Computed values

| crystal | symmetry | case | measured | theory | result |
|---|---|---|---|---|---|
| RuSe2 | Pa-3 | at 4.5 GPa | RuSe2 (Pa-3) at ambient pressure: linear thermal expansion coefficient = 8.87 10⁻⁶/K (powder, 298 K, X-ray diffraction), heat capacity = 17.265 cal/(mol K) (298 K), standard entropy = 80.61 J/(mol K) (powder, 298.15 K, adiabatic calorimetry) | GGA-PBEsol | wavenumber of the lowest-lying optical phonon at the Brillouin zone centre (negative if imaginary) 138.0 cm^-1; average linear thermal expansion coefficient at 300 K 5.958 ×10⁻⁶ K⁻¹; macroscopic Grüneisen parameter at 300 K 1.467; heat capacity at constant pressure (300 K) 68.46 J/(mol K); entropy at 298.15 K 77.70 J/(mol K) |
| monoclinic Tl2Cd3C4N8 | No. 12 | - | - | a learned potential, harmonic, on a structure that the potential relaxed and DFT didn't | ω_upper/ω_lower of the lowest phonon gap (MLIP, 1 if none) 1.71; vibrational zero-point energy calculated with a machine learning force field 89.6 meV per atom; vibrational contribution to the entropy at T = 298 K (ML potential) 422 J/(mol K) |
| cubic Y4P3S | No. 221 | - | - | PET-OMAD-S (machine-learned potential) | average linear thermal expansion coefficient at 300 K 7.828 ×10⁻⁶ K⁻¹; macroscopic Grüneisen parameter at 300 K 1.301; heat capacity at constant pressure (300 K) 184.00 J/(mol K); entropy at 298.15 K 222.64 J/(mol K) |
| CaCdN | P4/nmm | - | - | PBEsol, harmonic, at constant volume | vibrational heat capacity at 298 K from PBEsol harmonic phonon calculations 66.0 J/(mol K) |
| InAgCs2Cl6 double perovskite | - | - | - | PBEsol, harmonic | upper bound over lower bound of the lowest phononic bandgap from DFT-PBEsol (taken as 1 without a gap) 1.09; phonon zero-point energy (ZPE) with the PBEsol functional 20.0 meV per atom; vibrational contribution to the entropy at T = 298 K from DFT-PBEsol 467 J/(mol K); vibrational heat capacity at 298 K from PBEsol harmonic phonon calculations 242 J/(mol K); octahedral tilt mode frequency (PBEsol, negative if imaginary) 36 cm^-1 |
| tetragonal AgTi2 | No. 139 | - | - | GGA-PBEsol | wavenumber of the lowest-lying optical phonon at the Brillouin zone centre (negative if imaginary) 131.4 cm^-1; average linear thermal expansion coefficient at 300 K 9.822 ×10⁻⁶ K⁻¹; macroscopic Grüneisen parameter at 300 K 1.534; heat capacity at constant pressure (300 K) 72.39 J/(mol K); entropy at 298.15 K 97.86 J/(mol K) |
| ZrIr2Zn | Fm-3m | - | - | GGA-PBEsol | wavenumber of the lowest-lying optical phonon at the Brillouin zone centre (negative if imaginary) 150.0 cm^-1; average linear thermal expansion coefficient at 300 K 7.701 ×10⁻⁶ K⁻¹; macroscopic Grüneisen parameter at 300 K 2.034; heat capacity at constant pressure (300 K) 96.64 J/(mol K); entropy at 298.15 K 140.12 J/(mol K) |
| trigonal Cd2SrSb2 | No. 164 | - | - | PET-OMAD-S (machine-learned potential) | wavenumber of the lowest-lying optical phonon at the Brillouin zone centre (negative if imaginary) 42.65 cm^-1; average linear thermal expansion coefficient at 300 K 17.27 ×10⁻⁶ K⁻¹; macroscopic Grüneisen parameter at 300 K 1.530; heat capacity at constant pressure (300 K) 125.10 J/(mol K); entropy at 298.15 K 242.40 J/(mol K) |
| LiAlTe2 | I-42d | - | - | GGA-PBEsol | average linear thermal expansion coefficient at 300 K 8.938 ×10⁻⁶ K⁻¹; macroscopic Grüneisen parameter at 300 K 0.626; heat capacity at constant pressure (300 K) 91.36 J/(mol K); entropy at 298.15 K 142.44 J/(mol K) |
| AlB2-type TiB2 | No. 191 | - | linear thermal expansion coefficient = 7.5 10⁻⁶/K (approximate mean value), heat capacity = 10.58 cal/(mol K) (298 K), standard entropy = 28.5 J/(mol K) (298.15 K) | PET-OMAD-S (machine-learned potential) | average linear thermal expansion coefficient at 300 K 5.464 ×10⁻⁶ K⁻¹; macroscopic Grüneisen parameter at 300 K 1.346; heat capacity at constant pressure (300 K) 44.43 J/(mol K); entropy at 298.15 K 28.005 J/(mol K) |
| rhombohedral NiF3 | No. 148 | - | - | harmonic phonons (r2SCAN, with PBE+U's Born charges) | upper bound over lower bound of the lowest forbidden phonon frequency range (DFT-r2SCAN, 1 if there is none) 1.09; phonon zero-point energy computed with the r2SCAN functional 61.9 meV per atom; phonon entropy at 298 K calculated with r2SCAN 77.2 J/(mol K); harmonic heat capacity at 298 K by r2SCAN 79.2 J/(mol K) |
| ErMgTl | P-62m | - | - | PBEsol, quasi-harmonic to first order, at constant pressure, with the electrons' part, if any | constant-pressure heat capacity at 300 K calculated with PBEsol 74.1 J/(mol K) |